DFT results

Crystal & Symmetry & Case & Theory & Remark & Result & experiment \\
\hline
monoclinic aluminum tantalum niobium oxide Al$_2$TaNbO$_8$ & P2 & - & MACE-MPA-0+D3(BJ) (machine-learned potential) & - & atomic volume 10.2 Å³/atom & - \\
tetragonal sodium actinium sulfide NaAcS$_2$ & I4$_1$/amd & at 300 K & r2SCAN+rVV10 & - & heat-carrier mean free path (median) 48 nm; median phonon group velocity (heat-carrying modes) 1.9 km/s; median heat-carrier lifetime 17 ps & - \\
C20H44Li2N4 & P-1 & N vacancy, site 2i at 0.11 0.59 0.21, in equilibrium with the phases into which the crystal would decompose & r2SCAN+rVV10 with HSE06 band edges & further charges may be stable & formation energy (E$_F$ = E$_g$/2) 1.85 eV & - \\
orthorhombic niobium indium antimonide Nb$_{12}$In$_3$Sb & Pmmm & - & r2SCAN & - & Nb 4d contribution to N(E$_F$) in states per eV per Nb atom 1.62; In 5s contribution to N(E$_F$) in states per eV per In atom 0.037; In 5p contribution to N(E$_F$) in states per eV per In atom 0.51; Sb 5s contribution to N(E$_F$) in states per eV per Sb atom 0.037; Sb 5p contribution to N(E$_F$) in states per eV per Sb atom 0.24 & - \\
monoclinic magnesium indium fluoride Mg$_3$In$_2$F$_8$ & C2/m & - & r2SCAN+rVV10 & - & E_above_hull 83 meV/atom; E$_{coh}$ per atom 4.55 eV per atom; calculated density 3.59 g/cm³ & - \\
trigonal barium calcium zinc germanide BaCaZn$_2$Ge$_2$ & P$\bar{3}$m1 & no spin & r2SCAN & - & bulk modulus K 50 GPa & - \\
hexagonal Ca1 O1 S1 Zn1 & P6$_3$mc & N$_{\mathrm{S}}$ defect & r2SCAN with HSE06 band edges & - & number of unpaired electrons (q = 0) 1; number of unpaired electrons (q = -1) 0.00 & - \\
monoclinic yttrium niobium oxide YNbO$_4$ & P2/c & conduction electrons & HSE06+SOC & - & (PF/τ)_max (300 K) 11 ×10¹⁰ W/(m K² s); (PF/τ)_max (600 K) 20 ×10¹⁰ W/(m K² s); (PF/τ)_max (900 K) 25 ×10¹⁰ W/(m K² s) & - \\
Mn2AlB2 MAB phase & Cmmm & - & PBEsol & - & largest atom-resolved magnetic moment 0.62 Bohr magnetons; magnetization 0.00 T; modulus of the electron spin polarization P(E$_F$) 0.00 %; energy change from FM to the most stable non-FM ordering -18 meV per magnetic atom & ordered moment 0.71 μB (for Mn, 1.6 K, neutron powder diffraction) \\
amorphous O-Sn (33.3 at.% Sn, balance O) & - & holes trapped by the film itself, mean over sites & HSE06 & this method missed its lab check; a learned potential made the glass; often inside a band & vertical (Franck–Condon) +1 → 0 transition level above the VBM 2.51 eV; E$_{CBM}$ − ε$_{vert}$(+1→0) -0.20 eV & - \\
monoclinic Na2 O7 Sb4 & C2/c & - & r2SCAN & - & calculated minimum direct energy gap 3.59 eV; calculated E$_g$ (with SOC) 3.35 eV & - \\
monoclinic Sr-Pt-Ga compound Sr$_3$Pt$_4$Ga$_2$ & C2/m & - & r2SCAN & - & Re(ε) at 633 nm -0.28; imaginary part of the relative permittivity at 633 nm 15 & - \\